## cubic BiAgCs2I6
r²SCAN+rVV10 results
formation energy: -1.0 eV/atom

## LaNaTe2 (R-3m, no. 166), element: Na
r²SCAN, harmonic results
RMS displacement of Na along one axis at 298 K (r2SCAN): 0.172 Å

## HgMgSe2 (P-4m2, no. 115)
DFT-LDA results
V/N: 27 A^3/atom

## GeBiSbSe4 (R3m, no. 160), 2D form, number of layers: 1
rev-vdW-DF2 results
remark: doubtful
energy of cleavage: 0.4 J/m^2

## FeNaF4 (Cmmm, no. 65)
r²SCAN+U results
formation energy: -2.8 eV/atom

## AsGaAl2N4 (P-42m, no. 111)
DFT (PBEsol) results
calculated energy band gap: 0.0 eV

## NbSiAs (P4/nmm)
DFT (r2SCAN) results
remark: doubtful: the k-mesh, or the interpolation on it, may be too coarse
resistivity ρ at 300 K: 41 uOhm cm
experimental value: resistivity = 410 μΩ cm (300 K)

## Heusler TiRu2Al (Fm-3m)
PET-OMAD-S (machine-learned potential) results
remark: without LO-TO splitting
highest phonon wavenumber at q = 0 (without LO–TO splitting): 329 cm^-1

## BaSiOS2 (Ama2)
r²SCAN+rVV10 results
mass per unit volume: 3.46 g/cm3
cohesive energy: 5.41 eV/atom

## CuKS (R32, no. 155)
r²SCAN+rVV10 results
mass per unit volume: 2.98 g/cm3
E_hull (compound itself excluded from the hull): 48 meV per atom
cohesive energy: 3.52 eV/atom

## Zn2SrP2 (Pnma, no. 62)
DFT (r2SCAN) results
magnetic moment: 0.0 μB/atom

## Y2Br2Cl (C2/m)
HSE06+D3 results
calculated Eg (direct): 1.33 eV
mass per unit volume: 4.65 g/cm3
E_hull (compound itself excluded from the hull): -5 meV per atom